Computed values

According to PBEsol, Ga4NAs3 [P-43m, cubic] (remark: without LO-TO splitting) has a highest Γ-point phonon frequency of 435 1/cm.
At the PBE level, rock-salt zirconium nitride (-1% biaxial strain parallel to (001)) shows a volume of 11.9 A^3/atom. Experimentally, unstrained ZrN (Fm-3m) has a volume of 11.99 Å³/atom (diffraction).
At the rev-vdW-DF2 level, body-centered cubic lithium (+0.8% biaxial strain parallel to (001)) shows a volume of 20.3 A^3/atom. Experiment gives unstrained Li (Im-3m) a volume of 21.61 Å³/atom (293 K, diffraction).
At the HSEsol level, InCuCs2Br6 [I4/mmm, tetragonal] shows a volume of 31.5 A^3/atom.